Computed values

## CsInSb [C2/m]
r²SCAN+rVV10 results
elastic shear modulus: 14.7 GPa
Young modulus: 36.4 GPa
Poisson's ratio (μ): 0.24
D_calc: 5.47 g/cm3
bulk modulus −V(∂P/∂V): 22.0 GPa
universal anisotropy index A^U: 1.1

## ZrCuAgZn [#216]
r2SCAN meta-GGA results
optical reflectivity R at 450 nm: 43 %
optical reflectivity R at 550 nm: 41 %
optical reflectivity R at 633 nm: 47 %
optical reflectivity R at 650 nm: 49 %

## V4AuInC2 [#187]
r2SCAN meta-GGA results
ε2 at 0.5 eV excluding the intraband (Drude) term: 37
ε2 at 0.75 eV excluding the intraband (Drude) term: 62
ε2 at 1 eV excluding the intraband (Drude) term: 41
ε2 at 1.25 eV excluding the intraband (Drude) term: 28
ε2 at 1.5 eV excluding the intraband (Drude) term: 30
ε2 at 2 eV excluding the intraband (Drude) term: 27

## MnGa2Te3S [#1]
r²SCAN+rVV10 results
elastic shear modulus: 19.0 GPa
Young modulus: 48.4 GPa
Poisson's ratio (μ): 0.27
D_calc: 5.05 g/cm3
bulk modulus −V(∂P/∂V): 34.6 GPa
universal anisotropy index A^U: 1.2

## P63/mmc AuSn(10-10) on P-6m2 WC(10-10)
r²SCAN+rVV10 results
work of interfacial separation: 1.92 J/m^2
shortest nearest-neighbour distance across the interface: 2.12 Å
CPD: -1.08 eV

## CsHO [#36]
r2SCAN meta-GGA results
D_calc: 4.473 g/cm3
mean nearest-neighbour (NN) spacing: 1.642 Å
cell length a: 4.333 Å
cell parameter along the b axis: 11.42 Å
unit-cell parameter c: 4.498 Å
mean Cs-site bond distance (CN = 11): 3.140 Å

## 3R-gallium selenide
GW (G0W0 from r²SCAN) results
computed smallest direct gap: 2.289 eV
lab value: band gap 2.1 eV (Photoluminescence)

## cadmium hydroxychloride [#164]
r²SCAN+D4 results
D_calc: 4.48 g/cm3
energy relative to competing phases: 70 meV atom⁻¹

## CeOsGeH2 [Cmcm]
HSE06 hybrid DFT results
computed VBM–CBM gap: 0.00 eV

## LaCd [Cmcm]
MACE-MPA-0 (machine-learned potential) results
remark: without LO-TO splitting
maximum zone-center phonon frequency (no LO-TO splitting): 109 1/cm

## Nb2VW [#123]
r2SCAN meta-GGA results
remark: not the ground state; doubtful
cell length a: 4.520 Å
unit-cell parameter c: 3.199 Å

## Sr2Al2GeO7 [#4], holes
r²SCAN with spin–orbit coupling results
remark: The holes are so heavy that they may hop rather than move in bands, which the calculation assumes
Seebeck coefficient at 600 K and a carrier concentration of 1e+18 cm⁻³: 788 uV/K
Seebeck coefficient at 600 K and a carrier concentration of 1e+19 cm⁻³: 590 uV/K
Seebeck coefficient at 600 K and a carrier concentration of 1e+20 cm⁻³: 392 uV/K
Seebeck coefficient at 600 K and a carrier concentration of 1e+21 cm⁻³: 194 uV/K

## Hf8C2N3 [#12]
r2SCAN meta-GGA results
Hf 5d electron count per atom (filled states): 2.7
band center ε_5d − EF of occupied Hf states: -2.71 eV
C 2p electron count per atom (filled states): 3.3
band center ε_2p − EF of occupied C states: -3.47 eV
N 2p electron count per atom (filled states): 4.1
band center ε_2p − EF of occupied N states: -5.23 eV

## CaMnRuGe2 [I-4m2], (100) surface, 8.0 Å film
r2SCAN meta-GGA results
remark: doubtful: it includes the strain energy of another functional's geometry
specific surface energy: 1.51 J/m^2

## SrCuAlSe3 [P21/m]
r2SCAN meta-GGA results
stiffness matrix element C11: 69.8 GPa
stiffness matrix element C12: 28.4 GPa
stiffness matrix element C13: 43.9 GPa
stiffness matrix element C22: 114 GPa
stiffness matrix element C23: 36.2 GPa
stiffness matrix element C33: 110 GPa

## double perovskite Sr2LuNbO6
HSE06 hybrid DFT results
computed VBM–CBM gap: 4.88 eV

## durangite (NaAl(AsO4)F), at 600 K
r2SCAN meta-GGA results
third- to second-order force ratio F3/F2 in percent at classical thermal displacements: 21
four-phonon percentage of the total scattering rate of heat-carrying phonons: 20
percentage contribution of tunneling to thermal conductivity: 27

## YNi2Si [Pnma], (010) surface, ending in Ni over YSi
r2SCAN meta-GGA results
specific surface energy: 1.69 J/m^2

## Fe3Pd3Pt2 [#47]
r²SCAN with spin–orbit coupling results
spin magnetisation: 1.20 T

## Cu2Au3Zn3 [#189]
r2SCAN meta-GGA results
Drude plasma energy ħΩ_p: 6.83 eV
root-mean-square Fermi velocity: 10.2 ×10⁵ m/s
figure of merit ρ0λ: 11.3 ×10⁻¹⁶ Ω m²
ωp,min: 6.37 eV
highest plasma frequency ωp in any direction: 7.68 eV
resistivity–mean free path product along the best axis: 8.54 ×10⁻¹⁶ Ω m²

## Rb3TmNb2O8 [#164]
r2SCAN meta-GGA results
conduction-band density-of-states effective mass: 1.8 m_0
300 K effective density of conduction-band states NC: 6.1e+19 cm⁻³
energy offset of the second conduction band from the first: 0.00 eV
mh*: 3.8 m_0
effective hole mass for density of states calculations: 8.7 m_0
hole effective density of states (Nv) at room temperature: 6.5e+20 cm⁻³

## BaAgSF [P4/nmm], S vacancy, in the growth that favours it most
r²SCAN with HSE06 band edges results
remark: further charges may be stable
defect formation energy of the +2 charge state for EF at the valence band edge: 0.00 eV
defect formation energy of the +1 charge state for EF at the valence band edge: 0.87 eV
defect formation energy of the 0 charge state for EF at the valence band edge: 1.74 eV

## Mn3ClF5 [Cmmm], neutral Mn vacancy, Mn-rich
r²SCAN+U results
E_f: 5.28 eV

## VWNbRu [#216]
DFT-LDA results
near-Fermi-level density of states (DOS, window half-width ≈ 0.2 eV): 0.681 states/eV per atom
isotropic shear modulus μ (Hill approximation): 119.7 GPa
Young's modulus (Voigt–Reuss–Hill average): 313.5 GPa
elastic stiffness coefficient c11: 482.2 GPa
elastic stiffness coefficient c12: 171.1 GPa
elastic stiffness coefficient c44: 100.3 GPa

## K4Na2SbAs [#187]
r²SCAN+rVV10 shifted to the HSE06 gap results
computed E_onset − Eg: 0.24 eV
energy at which direct absorption first reaches 10 per micrometre: 2.07 eV
coefficient of direct absorption for 589 nm light: 12 per μm
limiting efficiency of a 0.5-micrometre-thick solar cell based on the direct absorption spectrum: 22.1 %

## NbV [#221]
r2SCAN meta-GGA results
optical reflectivity R at 450 nm: 57 %
optical reflectivity R at 550 nm: 57 %
optical reflectivity R at 633 nm: 55 %
optical reflectivity R at 650 nm: 56 %

## Cs3Fe2Br9 [#194]
r²SCAN+U+rVV10 results
stiffness matrix element C11: 29.6 GPa
stiffness matrix element C12: 11.0 GPa
stiffness matrix element C13: 7.3 GPa
stiffness matrix element C33: 32.5 GPa
stiffness matrix element C44: 7.1 GPa

## BaCo2N2 [#140]
r2SCAN meta-GGA results
net magnetic moment μ: 0.00 μ_B/atom

## zinc pyroarsenate [#12]
r2SCAN meta-GGA results
closest As–O contact distance: 1.67 Å
closest Zn–O contact distance: 2.01 Å

## BeZnHg3Te5 [Pm], -3% biaxial strain in the (001) plane, other dimensions held
DFT (PBEsol) results
remark: doubtful: the gap is so narrow that the bands may be crossed or inverted
computed VBM–CBM gap: 0.05 eV

## Ba8Pd2PtAu [#10]
r2SCAN meta-GGA results
stiffness matrix element C11: 26.5 GPa
stiffness matrix element C12: 13.0 GPa
stiffness matrix element C13: 18.4 GPa
stiffness matrix element C22: 33.1 GPa
stiffness matrix element C23: 17.0 GPa
stiffness matrix element C44: 10.7 GPa

## Rh4Ir [#87]
r2SCAN meta-GGA results
B0: 303 GPa